Simulation summary

| crystal | symmetry | case | method | remark | result | experimental value |
|---|---|---|---|---|---|---|
| HSbSrZn | Pmn21 | - | HSE06 | - | formation energy from the elements -0.68 eV per atom | - |
| CsCdI3 (cesium cadmium iodide) | Pnma | - | HSE06 | - | theoretical minimum direct energy gap 1.56 eV | - |
| cubic KO3Ta | - | - | HSE06 | - | formation energy from the elements -2.74 eV per atom | formation enthalpy -1408 kJ/mol (perovskite, powder, calorimetry) |
| GeK3Sb3Sn2 | P3m1 | - | r²SCAN+rVV10, averaged at 300 K | - | ⟨mh*⟩ 0.36 m_e | - |
| Be(N3)2 | P-4m2 | - | r²SCAN+rVV10 | - | total magnetic moment per atom 0.00 μ_B/atom | - |
| RuO2 | P42/mnm | - | r2SCAN | - | mean atomic volume 10.4 Å³ per atom | volume 10.45 Å³/atom (diffraction) |
| 2H-AsGa | - | (11-20) slab, thickness t = 4.1 Å | PET-OMAD-S (machine-learned potential) | - | surface energy σ 0.53 J/m² | AsGa (zinc-blende, F-43m): surface energy 0.86 J/m² ((110) face) |
| LaAuGe (lanthanum gold germanide) | P63mc | - | r2SCAN | doubtful | density of states within about 0.2 eV of the Fermi energy 0.204 states/eV per atom | - |
| half-Heusler HfNiSn | - | +3.6% equibiaxial strain in (001) | TASK | - | theoretical band gap 0.33 eV | HfNiSn (F-43m): band gap 0.49 eV (roughly, above 200 K, from the activation of conduction, on a single crystal) |
| Os3B4 (osmium boride) | P63/mmc | - | r2SCAN | - | mass per unit volume 14.92 g/cc; energy relative to the most stable decomposition products -7 meV atom⁻¹; E_coh per atom 7.30 eV per atom; density of states at the Fermi level 0.18 per eV per atom | - |
| FeVO4 (iron vanadium oxide) | Imma | - | r²SCAN+U | - | maximum local magnetic moment 3.99 Bohr magnetons; volume magnetization μ0M 0.00 T; energy by which FM order is favored over the best competing order -17.7 meV per magnetic atom | FeVO4 (P-1): ordered moment 4.51 μB (for Fe, the largest of three sites, along the ellipse's major axis, at 2 K, by neutron diffraction) |
| B2 RuAl | Pm-3m | -2.25% biaxial strain in the (111) plane | r2SCAN | - | theoretical band gap 0.00 eV | unstrained RuAl (Pm-3m): band gap 0 eV (metallic, no gap) |
| hexagonal close-packed Os | - | - | PBEsol | - | elastic modulus C13 236.5 GPa; elastic modulus C33 891.8 GPa; elastic modulus C44 276.6 GPa; ν (Hill average) 0.232; longitudinal sound speed in the polycrystalline material 5.978 km/s; S-wave velocity of the polycrystalline material 3.529 km/s | C13 217.8 GPa (single crystal, 300 K), C33 819.9 GPa (single crystal, 300 K), C44 259.2 GPa (single crystal, 300 K), Poisson's ratio 0.253 (A3 (hcp)), longitudinal speed of sound 5750 m/s (polycrystal, 293 K), transverse speed of sound 3340 m/s, or 3.34 km/s (hcp) |
| BaMnO3 (barium manganese oxide) | P63mc | neutral vacancy on the manganese sublattice, 30-atom supercell, referenced to the pure elements | PBEsol | - | energy of formation 4.99 eV | - |
| C3Si2Ti | P3m1 | -0.75% equibiaxial strain in (0001) | PBEsol | - | min. optical phonon freq. at Γ (imag. as negative) 123.3 cm^-1; κl,avg (300 K) 119.4 W m⁻¹ K⁻¹; κph(300 K) perpendicular to the c axis 152.1 W m⁻¹ K⁻¹; lattice thermal conductivity parallel to c (300 K) 54.17 W m⁻¹ K⁻¹; Tr(κL)/3 at 300 K with zero isotopic mass variance 134.8 W m⁻¹ K⁻¹ | - |
| FeCo2PdN (iron cobalt palladium nitride) | P4/mmm | - | r2SCAN | - | mass per unit volume 8.85 g/cc; energy relative to the most stable decomposition products 10 meV atom⁻¹; E_coh per atom 4.70 eV per atom; density of states at the Fermi level 0.56 per eV per atom | - |
| double perovskite Cs2F6NaY | - | - | PBEsol | - | incompressibility 37 GPa | - |
| O2Pr2Se | P-3m1 | temperature: 300 | r2SCAN | - | r2SCAN-BTE phonon thermal conductivity at 300 K, maximised over all directions 14.80 W m⁻¹ K⁻¹; isotropic average of the lattice thermal conductivity tensor at 300 K without isotopic disorder (phonon Boltzmann equation, r2SCAN meta-GGA) 13.53 W m⁻¹ K⁻¹; 4ph scattering rate Γ_4ph normalised by the total rate for heat-carrying modes at 300 K (BTE with r2SCAN force constants) 6 %; Λ at κ_cum/κL = 0.5 (r2SCAN phonon BTE, 300 K) 48.3 nm | - |
| YPt3B | P4mm | (001) surface | RPBE | - | RPBE-calculated hydrogen adsorption energy ΔE_H* -0.07 eV; ΔE_CH3* (RPBE) 0.81 eV; DFT-RPBE adsorption energy of atomic hydrogen minus that of CH3 -0.88 eV | - |
| Cl5Sb | P63/mmc | - | r²SCAN+D4 | - | lattice energy 55.5 kJ/mol | - |
| Zn2InN2F | I-4m2 | - | r²SCAN+rVV10 | - | EB of the lowest-lying exciton with ionic screening included 0.0098 eV; lowest-exciton radius r_exc including lattice polarization 57.9 Å; phonon-screening-induced relative reduction in Eb of the lowest exciton 72 %; upper phonon energy cutoff capturing nine-tenths of the lattice contribution to screening 88 meV | - |
| Sc3Hf2AuGa3 | P63/mcm | - | r2SCAN | - | formation energy from the elements -0.55 eV per atom | - |
| AsNa3S3 | P213 | - | r²SCAN+rVV10 | - | hydrostatic charge constant (dh) 0.0 pC/N; highest piezoelectric charge constant in shear 4.4 pC/N; max. thickness-shear k² 0.4 % | - |
| bulk Janus 3R-MoSSe | - | two-dimensional crystal, 1-layer-thick film | LDA | - | cleaving energy 0.34 J/m² | - |